With PET-OMAD-S (machine-learned potential), we obtain for A15 V₃Sb a lowest optical phonon at the zone centre (negative if imaginary) of 115.3 cm⁻¹, a mean linear thermal expansion coefficient at 300 K of 8.746 10⁻⁶/K, a mean Grüneisen parameter at 300 K of 1.780, a heat capacity at constant pressure at 300 K of 92.20 J/(mol K) and an entropy at 298.15 K of 106.44 J/(mol K). When Cu3Sn (phase not stated) is measured, the heat capacity is 101 J/(mol K) (298 K). When Cu3Sn (ε, orthorhombic, Cmcm) is measured, the linear thermal expansion coefficient is 19 10⁻⁶/K. Calculations on Cu₃Sn (space group Pm3̄m, No. 221) with PBEsol yield a lowest optical phonon at the zone centre (negative if imaginary) of 107.8 cm⁻¹, a mean linear thermal expansion coefficient at 300 K of 19.31 10⁻⁶/K, a mean Grüneisen parameter at 300 K of 2.595, a heat capacity at constant pressure at 300 K of 101.36 J/(mol K) and an entropy at 298.15 K of 153.80 J/(mol K). Experimentally, CuI (F-43m) has a linear thermal expansion coefficient of 19.2 10⁻⁶/K, a heat capacity of 54.1 J/(mol K) (298 K) and a standard entropy of 96.7 J/(mol K) (298 K). Calculations on beta-copper(I) iodide (CuI) (space group P6₃mc, No. 186) with PBEsol yield a lowest optical phonon at the zone centre (negative if imaginary) of 38.27 cm⁻¹, a mean linear thermal expansion coefficient at 300 K of 13.55 10⁻⁶/K, a thermal expansion coefficient across the c axis at 300 K of 14.41 10⁻⁶/K, a mean Grüneisen parameter at 300 K of 1.291, a heat capacity at constant pressure at 300 K of 49.32 J/(mol K) and an entropy at 298.15 K of 89.00 J/(mol K). Experimentally, ScB2 (AlB2 type, P6/mmm) at ambient pressure has a linear thermal expansion coefficient of 7.6 10⁻⁶/K (along c, 293 to 873 K, X-ray diffraction). Experimentally, ScB2 (P6/mmm) at ambient pressure has a linear thermal expansion coefficient of 7.1 10⁻⁶/K (293 to 873 K, average over directions). With PBEsol, we obtain for AlB2-type scandium diboride (ScB2) (space group P6/mmm, No. 191) (at 5 GPa) a lowest optical phonon at the zone centre (negative if imaginary) of 442.2 cm⁻¹, a mean linear thermal expansion coefficient at 300 K of 5.021 10⁻⁶/K, a thermal expansion coefficient across the c axis at 300 K of 3.767 10⁻⁶/K, a thermal expansion coefficient along the c axis at 300 K of 7.528 10⁻⁶/K, a mean Grüneisen parameter at 300 K of 1.204 and a heat capacity at constant pressure at 300 K of 47.76 J/(mol K). With PET-OMAD-S (machine-learned potential), we obtain for CdZnS₂ (space group P3m1, No. 156) a lowest optical phonon at the zone centre (negative if imaginary) of 53.51 cm⁻¹, a mean linear thermal expansion coefficient at 300 K of 5.454 10⁻⁶/K, a thermal expansion coefficient across the c axis at 300 K of 5.668 10⁻⁶/K, a thermal expansion coefficient along the c axis at 300 K of 5.027 10⁻⁶/K, a mean Grüneisen parameter at 300 K of 0.618 and a heat capacity at constant pressure at 300 K of 91.88 J/(mol K). Calculations on GaScIn₂N₄ (space group R3̄m, No. 166) with PBEsol yield a lowest optical phonon at the zone centre (negative if imaginary) of 88.33 cm⁻¹, a mean linear thermal expansion coefficient at 300 K of 11.63 10⁻⁶/K, a thermal expansion coefficient across the c axis at 300 K of 12.15 10⁻⁶/K, a thermal expansion coefficient along the c axis at 300 K of 10.58 10⁻⁶/K, a mean Grüneisen parameter at 300 K of 2.301 and a heat capacity at constant pressure at 300 K of 167.76 J/(mol K). Calculations on hexagonal delafossite CuYO₂ with PET-OMAD-S (machine-learned potential) yield a lowest optical phonon at the zone centre (negative if imaginary) of 59.26 cm⁻¹, a mean linear thermal expansion coefficient at 300 K of 2.343 10⁻⁶/K, a thermal expansion coefficient across the c axis at 300 K of -2.290 10⁻⁶/K, a thermal expansion coefficient along the c axis at 300 K of 11.61 10⁻⁶/K, a mean Grüneisen parameter at 300 K of 0.379 and a heat capacity at constant pressure at 300 K of 81.28 J/(mol K). With PET-OMAD-S (machine-learned potential), we obtain for ScGaN₂ (space group R3̄m, No. 166) a lowest optical phonon at the zone centre (negative if imaginary) of 147.0 cm⁻¹, a mean linear thermal expansion coefficient at 300 K of 9.102 10⁻⁶/K, a thermal expansion coefficient across the c axis at 300 K of 9.915 10⁻⁶/K, a thermal expansion coefficient along the c axis at 300 K of 7.476 10⁻⁶/K, a mean Grüneisen parameter at 300 K of 1.900 and a heat capacity at constant pressure at 300 K of 78.88 J/(mol K). Experiment gives SrMoO4 (I41/a) a linear thermal expansion coefficient of 11.5 10⁻⁶/K (powder, 298 to 1273 K, high-temperature X-ray diffraction), a Grüneisen parameter of 1.034 (Hill average from single-crystal elastic constants, ultrasonic pulse), a heat capacity of 27.982 cal/(mol K) (298 K) and a standard entropy of 128.9 J/(mol K) (tetragonal, 298 K). Calculations on scheelite-type strontium molybdate (SrMoO4) with PBEsol yield a lowest optical phonon at the zone centre (negative if imaginary) of 90.13 cm⁻¹, a mean linear thermal expansion coefficient at 300 K of 12.54 10⁻⁶/K, a mean Grüneisen parameter at 300 K of 1.218, a heat capacity at constant pressure at 300 K of 116.70 J/(mol K) and an entropy at 298.15 K of 136.08 J/(mol K). With PBEsol, we obtain for ScAg2In (space group Fm-3m) a lowest optical phonon at the zone centre (negative if imaginary) of 98.92 cm⁻¹, a mean linear thermal expansion coefficient at 300 K of 15.73 10⁻⁶/K, a mean Grüneisen parameter at 300 K of 2.169, a heat capacity at constant pressure at 300 K of 100.52 J/(mol K) and an entropy at 298.15 K of 168.28 J/(mol K). Calculations on TiAl₂ (space group Cmcm, No. 63) with PBEsol yield a lowest optical phonon at the zone centre (negative if imaginary) of 173.0 cm⁻¹, a mean linear thermal expansion coefficient at 300 K of 10.72 10⁻⁶/K, a mean Grüneisen parameter at 300 K of 1.482, a heat capacity at constant pressure at 300 K of 68.88 J/(mol K) and an entropy at 298.15 K of 72.75 J/(mol K). With PBEsol, we obtain for half-Heusler MgNiBi a lowest optical phonon at the zone centre (negative if imaginary) of 157.0 cm⁻¹, a mean linear thermal expansion coefficient at 300 K of 15.07 10⁻⁶/K, a mean Grüneisen parameter at 300 K of 1.689, a heat capacity at constant pressure at 300 K of 73.68 J/(mol K) and an entropy at 298.15 K of 108.27 J/(mol K). Calculations on TlBiSe2 (space group R-3m) with PET-OMAD-S (machine-learned potential) yield a lowest optical phonon at the zone centre (negative if imaginary) of 44.84 cm⁻¹, a mean linear thermal expansion coefficient at 300 K of 20.51 10⁻⁶/K, a mean Grüneisen parameter at 300 K of 1.669, a heat capacity at constant pressure at 300 K of 101.24 J/(mol K) and an entropy at 298.15 K of 205.48 J/(mol K). Experiment gives HfSiO4 (I41/amd) a linear thermal expansion coefficient of 2.77 10⁻⁶/K (polycrystal, 298 K, high-temperature XRD). Calculations on zircon-type hafnium silicate (HfSiO4) with PBEsol yield a lowest optical phonon at the zone centre (negative if imaginary) of 135.6 cm⁻¹, a mean linear thermal expansion coefficient at 300 K of 2.757 10⁻⁶/K, a mean Grüneisen parameter at 300 K of 0.739, a heat capacity at constant pressure at 300 K of 101.04 J/(mol K) and an entropy at 298.15 K of 91.20 J/(mol K). With PET-OMAD-S (machine-learned potential), we obtain for CaF2-type PtGa₂ a lowest optical phonon at the zone centre (negative if imaginary) of 169.4 cm⁻¹, a mean linear thermal expansion coefficient at 300 K of 12.32 10⁻⁶/K, a mean Grüneisen parameter at 300 K of 1.988, a heat capacity at constant pressure at 300 K of 73.53 J/(mol K) and an entropy at 298.15 K of 116.31 J/(mol K). With PBEsol, we obtain for BAl2As3 (space group P3m1) a lowest optical phonon at the zone centre (negative if imaginary) of 61.38 cm⁻¹, a mean linear thermal expansion coefficient at 300 K of 4.488 10⁻⁶/K, a thermal expansion coefficient across the c axis at 300 K of 5.781 10⁻⁶/K, a thermal expansion coefficient along the c axis at 300 K of 1.902 10⁻⁶/K, a mean Grüneisen parameter at 300 K of 0.619 and a heat capacity at constant pressure at 300 K of 127.08 J/(mol K).